Simulation summary

compound  symmetry  case  theory  result  measured
GaCoFeV  F-43m, cubic  +1.6% biaxial strain parallel to (001)  PBEsol  volume 11.5 Å³/atom  -
Sn2Zn3Pt2  P6_3/mmc, hexagonal  -  r²SCAN+rVV10  net moment 0.00 μB/atom  -
Sr21B6N20  P1, triclinic  -  r²SCAN  net moment 0.00 μB/atom  -
InSiS3  P-31m, trigonal  -  vdW-DF3-opt2  lowest optical phonon at the zone centre (negative if imaginary) 47.26 cm⁻¹  -
Rh9MoCr2  P-3m1, trigonal  -  PET-OMat-S (machine-learned potential)  lowest optical phonon at the zone centre (negative if imaginary) 105.7 cm⁻¹  -
BaGeRuO5  C2/c  -  r²SCAN  hole mass (at 4° from the normal to the bc plane) 2.4 m_e; hole mass (along b) 2.9 m_e; hole mass (at 4° from c) 15 m_e  -
C17H13BrClNO  P-1, triclinic  -  r²SCAN+rVV10  field gradient Vzz (Cl) 34.8 ×10²¹ V/m²; field gradient's asymmetry (Cl) 0.07; quadrupole coupling size (Cl) 68.7 MHz; highest NQR line (Cl) 34.4 MHz  -
CdCu2GeTe2S2  Pmn2_1, orthorhombic  -  r²SCAN  volume 23.9 Å³/atom  -
TiV2PdN  P4/mmm  -  r²SCAN  volume 12.8 Å³/atom  -
K7NbAs4  Pmn21  Sr substituting for K (3-fold site), 1 in 14  HISS  theoretical widest gap near the Fermi level 1.017 eV; theoretical gap between filled and empty levels 0.558 eV; net spin moment of the cell 1 μB; largest spin moment on one atom 0.071 μB  undoped K7NbAs4 (Pmn21): band gap = 1.8 eV
Zr2BaO5  C2/m, monoclinic  p-type carriers  r²SCAN + SOC  Seebeck coefficient at 300 K (doping 1e+18 per cm³) 659 μV/K; Seebeck coefficient at 300 K (doping 1e+19 per cm³) 461 μV/K; Seebeck coefficient at 300 K (doping 1e+20 per cm³) 262 μV/K; Seebeck coefficient at 300 K (doping 1e+21 per cm³) 73 μV/K  -
BiCdNpO6  P-31c  -  r²SCAN shifted to the HSE06 gap + SOC  refractive index at long wavelengths 2.46; electronic permittivity 6.07; refractive index at 589 nm 2.60; birefringence at long wavelengths 0.043; birefringence at 589 nm 0.061; onset of direct absorption at 1 per μm 1.86 eV  -
cubic Ag3PO4  -  -  r²SCAN  energy above hull 12 meV/atom; cohesive energy 4.14 eV/atom; density 6.37 g/cm³  density = 6.37 g/cm³ (cubic, 298 K)
Pt4VMnNb2  Cmmm, orthorhombic  -  PBEsol  lowest optical phonon at the zone centre (negative if imaginary) 95.25 cm⁻¹  -
InZnON  Pca2_1, orthorhombic  absolute temperature 300 K  r²SCAN  frequency below which heat is carried (50%) 59 cm-1; frequency below which heat is carried (90%) 151 cm-1  -
LuRbFr2F6  Fm-3m, cubic  -  r²SCAN  field gradient Vzz (Fr) 0.00 ×10²¹ V/m²; field gradient Vzz (Rb) 0.00 ×10²¹ V/m²; field gradient Vzz (Lu) 0.00 ×10²¹ V/m²; field gradient Vzz (F) 0.54 ×10²¹ V/m²; field gradient's asymmetry (F) 0.00  -